HSE run on NaAlH4 (sodium tetrahydroaluminate) in P-6, hexagonal finished: calculated minimum vertical gap between the valence and conduction bands = 4.58 eV
HSE run on Rb2TiNF3 in Imm2 finished: calculated minimum vertical gap between the valence and conduction bands = 3.86 eV
HSE run on VO in Pmmn finished: calculated minimum vertical gap between the valence and conduction bands = 3.59 eV
HSE run on SrCuFeF7 in C2/c, monoclinic finished: calculated minimum vertical gap between the valence and conduction bands = 4.33 eV
r²SCAN run on KNaSiF6 (sodium potassium fluorosilicate) in F-43m, cubic finished: calculated minimum vertical gap between the valence and conduction bands = 8.36 eV
HSE run on TeO2 (tellurium(IV) oxide) in P41212, tetragonal finished: calculated minimum vertical gap between the valence and conduction bands = 4.83 eV; vs measured: smallest direct gap = 3.79 eV (alpha-TeO2 (paratellurite), powder, diffuse reflectance spectroscopy)
HSE06+D3 run on NOF in Pnma finished: calculated minimum vertical gap between the valence and conduction bands = 5.34 eV, density = 1.54 g/cc, energy relative to the most stable decomposition products = 15 meV atom⁻¹; vs measured: NOF (solid): density = 1.719 g/cm³
HSE run on NaRuP3 in P213, cubic finished: calculated minimum vertical gap between the valence and conduction bands = 1.87 eV
HSE run on SnO (tin(II) oxide) in P21/c, monoclinic finished: calculated minimum vertical gap between the valence and conduction bands = 2.29 eV, density = 5.32 g/cc; vs measured: SnO (P4/nmm): smallest direct gap = 2.5 eV; SnO (tetragonal, P4/nmm): density = 6.446 g/cm³ (273 K)
HSE run on RbCoO2 in I-42d, tetragonal finished: calculated minimum vertical gap between the valence and conduction bands = 2.84 eV, density = 4.50 g/cc; vs measured: RbCoO2 (orthorhombic, Pbca): density = 4.46 g/cm³ (powder, directly measured, not X-ray density)
HSE run on SrInGaTe4 in I222, orthorhombic finished: calculated minimum vertical gap between the valence and conduction bands = 1.54 eV, density = 5.35 g/cc, energy relative to the most stable decomposition products = 23 meV atom⁻¹
HSE run on MgAlB5C3 in Pm finished: calculated minimum vertical gap between the valence and conduction bands = 1.17 eV, density = 2.61 g/cc, energy relative to the most stable decomposition products = 207 meV atom⁻¹
HSEsol run on RbAu2As in I41/amd, tetragonal finished: calculated minimum vertical gap between the valence and conduction bands = 1.26 eV, density = 6.96 g/cc, energy relative to the most stable decomposition products = 33 meV atom⁻¹
HSE run on Bi2ZnTiO6 in Cm finished: calculated minimum vertical gap between the valence and conduction bands = 3.87 eV
HSE run on NaTaSi2O7·3H2O in P1, triclinic finished: calculated minimum vertical gap between the valence and conduction bands = 6.04 eV, bandgap calculated with spin–orbit coupling (SOC) = 5.96 eV
r²SCAN+U run on Ac2NiAlO6 in I4/mmm, tetragonal finished: calculated minimum vertical gap between the valence and conduction bands = 0.45 eV
r²SCAN run on ordered Cs0.5Li0.5Cl in P4/nmm, tetragonal finished: calculated minimum vertical gap between the valence and conduction bands = 6.10 eV
HSE run on Ba2TiO4 (dibarium titanate) in I4/mmm, tetragonal finished: calculated minimum vertical gap between the valence and conduction bands = 3.51 eV, density = 6.04 g/cc, energy relative to the most stable decomposition products = 37 meV atom⁻¹; vs measured: Ba2TiO4 (P21/c): density = 5.3 g/cm³ (pycnometric)
HSE06+D3 run on ScOF in Pca21 finished: calculated minimum vertical gap between the valence and conduction bands = 6.99 eV, density = 3.64 g/cc
r²SCAN+rVV10 run on K2TaCl7 in C2/c finished: calculated minimum vertical gap between the valence and conduction bands = 2.46 eV
r²SCAN+rVV10 run on SBr2 (sulfur(II) bromide) in Aea2, orthorhombic finished: calculated minimum vertical gap between the valence and conduction bands = 1.74 eV
r²SCAN+rVV10 run on Rb3AuTe in Cmcm, orthorhombic finished: calculated minimum vertical gap between the valence and conduction bands = 1.69 eV
HSE06+D3 run on Cs2Ba2Mg3(CO3)6 in R-3, rhombohedral finished: calculated minimum vertical gap between the valence and conduction bands = 5.25 eV, density = 3.92 g/cc, energy relative to the most stable decomposition products = 23 meV atom⁻¹
r²SCAN+rVV10 run on AgBr2 in I-4 finished: calculated minimum vertical gap between the valence and conduction bands = 0.20 eV